First-principles data

crystal & symmetry & system & lab value & functional & remark & result \\
\hline
ZrNbAl & P63/mmc & - & - & PBEsol+DMFT & - & electronic heat capacity coefficient γ 3.285 mJ/(mol K²) \\
Co3Si & Pm-3m & - & - & PBEsol+DMFT & - & electronic heat capacity coefficient γ 31.944 mJ/(mol K²) \\
co-substituted AgAl (Ni on 2/10 Ag sites, Pb on 1/10 Al sites) & - & - & - & r²SCAN & it fails the test of stability & volume change on forming from the elements 0.661 %; heat of formation 0.0219 eV/atom; energy above competing phases 0.20 eV/atom \\
Ni$_2$Y$_5$ & C2/c & - & - & PBEsol+DMFT at 600 K with a fixed double counting & - & magnetic ions' share of the states at the poorer edge of the gap by DMFT, taken as 0 if there is no gap or a wide band sets it 0.00 %; electronic heat capacity coefficient by DMFT 21 mJ/(mol K²) \\
Pt4In & - & (100) film, about 9 Å thick ({310} on the underlying cubic axes), with Ni for the outermost Pt & - & PBEsol+DMFT & - & electronic heat capacity coefficient γ 19.560 mJ/(mol K²) \\
NaCaP & P-62m & - & - & GGA-PBEsol & - & entropy at 298.15 K 91.32 J/(mol K) \\
Ti3Sb & Pm-3n & - & - & r²SCAN & - & isochoric heat capacity (50 K) 20.0 J/(mol K); isochoric heat capacity (100 K) 58.0 J/(mol K); isochoric heat capacity (200 K) 86.0 J/(mol K); isochoric heat capacity (298 K) 93.2 J/(mol K); isochoric heat capacity (600 K) 98.0 J/(mol K); isochoric heat capacity (1000 K) 99.2 J/(mol K) \\
Ir$_2$B$_3$ & P6$_3$/mmc & - & - & r²SCAN & doubtful: differences from other cells or methods may come from unequal k-meshes, smearings or other settings & mean linear thermal expansion coefficient at 300 K 6.966 10⁻⁶/K; mean Grüneisen parameter at 300 K 2.010; entropy at 298.15 K 106.80 J/(mol K) \\
Au$_3$Ag$_2$Cu$_2$ & Cmmm & - & - & r²SCAN & - & energy above hull 40 meV/atom; cohesive energy 3.42 eV/atom; states at Fermi level 0.27 per eV per atom; unenhanced Sommerfeld coefficient 4.41 mJ/(mol K²); density 13.84 g/cm³; formation energy with spin-orbit coupling -0.034 eV/atom \\
PtEuSb & Pnma & - & - & r²SCAN & - & energy above hull 0.0 meV/atom; cohesive energy 4.60 eV/atom; states at Fermi level 0.76 per eV per atom; unenhanced Sommerfeld coefficient 5.34 mJ/(mol K²); density 11.1 g/cm³; formation energy with spin-orbit coupling -1.120 eV/atom \\
Cu3Ga & P63/mmc & - & - & first-order quasi-harmonic phonons in HSE06 (with r2SCAN's k-mesh correction) & - & mean linear thermal expansion at 300 K by HSE06 19.7 10⁻⁶/K; mean Grüneisen parameter at 300 K by HSE06 2.25; thermal pressure coefficient at 300 K by HSE06 7.09 MPa/K; Reuss bulk modulus at 300 K by HSE06 112.9 GPa; heat capacity at constant pressure at 300 K by HSE06 100.0 J/(mol K); volume at 300 K with vibrations by HSE06 12.85 Å³ per atom \\
amorphous C55B35Si10 at 2.907 g/cm³ & - & - & - & r2SCAN+rVV10 & a learned potential made the glass & vibrational entropy at 300 K 0.794 k_B per atom; zero-point energy 136 meV/atom \\
GaBa$_2$AsO & P2$_1$/m & - & - & r2SCAN+rVV10 & - & isochoric heat capacity (50 K) 52.5 J/(mol K); isochoric heat capacity (100 K) 87.5 J/(mol K); isochoric heat capacity (200 K) 110.0 J/(mol K); isochoric heat capacity (298 K) 117.0 J/(mol K); isochoric heat capacity (600 K) 122.5 J/(mol K); isochoric heat capacity (1000 K) 124.0 J/(mol K) \\
ZnLa$_3$Si$_2$ & Cmcm & element: Zn & - & r2SCAN+rVV10, harmonic, at constant volume & - & harmonic heat capacity at 298 K by r2SCAN 142.2 J/(mol K) \\
pyrite-type PtBi2 & Pa-3 & - & superconducting temperature = 0.15 K (β), Sommerfeld coefficient = 2.001 mJ/(mol K²) (by relaxation calorimetry, on a single crystal) & PBEsol+SOC & - & electron phonon coupling lambda 0.14; three lowest branches share of lambda 18 %; superconducting temperature 0.00 K; superconducting temperature anisotropic 0.00 K; Sommerfeld coefficient with phonon enhancement 1.5 mJ/(K² mol of formula units); states of both spins at Fermi level 0.19 per eV per atom \\
NaCl-type thulium bismuthide (TmBi) & - & - & - & r2SCAN+rVV10 & - & isochoric heat capacity (50 K) 29.2 J/(mol K); isochoric heat capacity (100 K) 42.8 J/(mol K); isochoric heat capacity (200 K) 48.0 J/(mol K); isochoric heat capacity (298 K) 49.0 J/(mol K); isochoric heat capacity (600 K) 49.6 J/(mol K); isochoric heat capacity (1000 K) 49.8 J/(mol K) \\